MgZn2O3 (space group P3m1), (0001)-plane biaxial strain: +4.5% | DFT (PBEsol) | calculated band gap 1.07 eV; vs experimental value: MgZn2O3 (alloy, P63mc): band gap 3.99 eV (film, optical transmission)
RbAg3SeS (space group C2/m) | DFT (r2SCAN) | n-type DOS effective mass 0.20 m0 | conduction-band effective DOS at room temperature 2.2e+18 per cm³ | energy difference between the first and second conduction bands 1.32 eV | hole effective mass 0.62 m0 | hole DOS effective mass 2.2 m0 | effective density of states in the valence band at room temperature 8.2e+19 per cm³